Calculated properties

With r²SCAN with HSE06's shift, we obtain for amorphous As19Sb33Te48 (remark: a learned potential made the glass; this method failed a lab check: Tauc gap, between like materials) a calculated Tauc gap of 0.603 eV.
Calculations on FMg2N in I41/amd with r²SCAN yield an electron Frohlich coupling of 1.55, an electron polaron binding of 108 meV, an electron polaron mass of 0.41 m_e, a hole Frohlich coupling of 3.88, a hole polaron binding of 283 meV and a mean longitudinal polar phonon of 68 meV.
Calculations on Cd4TeSeS2 in I-42m with r²SCAN+rVV10 yield a lattice thermal conductivity along a at 300 K by the Boltzmann equation in r2SCAN of 4.36 W/(m K), a lattice thermal conductivity along b at 300 K by the Boltzmann equation in r2SCAN of 4.36 W/(m K), a lattice thermal conductivity along c at 300 K by the Boltzmann equation in r2SCAN of 3.90 W/(m K), a free path beyond which half of the heat is carried at 300 K by the Boltzmann equation in r2SCAN of 118.5 nm, a mean lattice thermal conductivity with one isotope of each element at 300 K by the Boltzmann equation in r2SCAN of 4.25 W/(m K) and a share of the heat-carrying phonons' scattering that is by four-phonon collisions at 300 K by the Boltzmann equation in r2SCAN of 28.7 %.
Calculations on Au2CuGa in P4/mmm with r²SCAN yield an interband ε2 (3 eV) of 11 and an interband ε2 (5 eV) of 5.1.
With HSE, we obtain for BaGaO5Ta in C2/c a calculated band gap of 5.0 eV.
Calculations on vanadium(IV) oxide in P-1 with r²SCAN+U yield a mean Bader basin volume (V) of 7.7 Å³ and a mean Bader basin volume (O) of 13.8 Å³.
Calculations on BeMgP4Si2 in I-4 (T = 300 K) with r²SCAN yield a lattice thermal conductivity within one 100 nm grain (a) of 15 W/(m K), a lattice thermal conductivity within one 100 nm grain (b) of 15 W/(m K) and a lattice thermal conductivity within one 100 nm grain (c) of 13 W/(m K).
With r²SCAN + spin-orbit coupling, we obtain for p-type transport in O12WY6 in R-3 a Seebeck coefficient at 300 K (doping 1e+18 per cm³) of 768 μV/K, a Seebeck coefficient at 300 K (doping 1e+19 per cm³) of 570 μV/K, a Seebeck coefficient at 300 K (doping 1e+20 per cm³) of 372 μV/K and a Seebeck coefficient at 300 K (doping 1e+21 per cm³) of 178 μV/K.
With r²SCAN+rVV10, we obtain for Bi3Pt2Sr3 in Cmcm a mean Bader charge (Sr) of 1.37 e, a mean Bader charge (Pt) of -1.28 e and a mean Bader charge (Bi) of -0.51 e.
Measurements on LaZn5 (P6/mmm) find a volume of 18.36 Å³/atom (296 K, diffraction). Calculations on LaZn5 in P6/mmm with r²SCAN yield a volume of 18 Å³/atom.
Calculations on Al23GdO48Si6 in Pm with PBE0 (remark: the magnetic order is undecided) yield a magnetic moment of 0.1 μB/atom.
With r²SCAN, we obtain for Pt3Ni2CuAl6 in Cmmm a formation energy of -0.8 eV/atom.
Calculations on p-type transport in BH6KN2 in P21 with HSE06 + spin-orbit coupling (remark: The holes are so heavy that they may hop rather than move in bands, which the calculation assumes) yield a Seebeck coefficient at 300 K (doping 1e+18 per cm³) of 771 μV/K, a Seebeck coefficient at 300 K (doping 1e+19 per cm³) of 573 μV/K, a Seebeck coefficient at 300 K (doping 1e+20 per cm³) of 376 μV/K and a Seebeck coefficient at 300 K (doping 1e+21 per cm³) of 184 μV/K.
With r²SCAN, we obtain for Ag3CaIn2 in Cmcm an interband ε2 (0.5 eV) of 107, an interband ε2 (0.75 eV) of 64, an interband ε2 (1 eV) of 38, an interband ε2 (1.25 eV) of 25, an interband ε2 (1.5 eV) of 20 and an interband ε2 (2 eV) of 17.
With r²SCAN, we obtain for potassium metaplumbate in Cmc21 (T = 300 K) a lattice thermal conductivity of 1.7 W/(m K), an isotopically pure lattice thermal conductivity of 1.7 W/(m K), a lattice thermal conductivity in 100 nm grains of 1.4 W/(m K), a lattice thermal diffusivity of 0.88 mm²/s, an isochoric heat capacity of 1.96 MJ/(m³ K) and a heat capacity weighted anharmonic linewidth percent of frequency of 4.8.
When Nb5Ni (Fd-3m) is measured, the volume is 16.44 Å³/atom (diffraction). Calculations on Nb5Ni in Cmmm with r²SCAN yield a volume of 17 Å³/atom.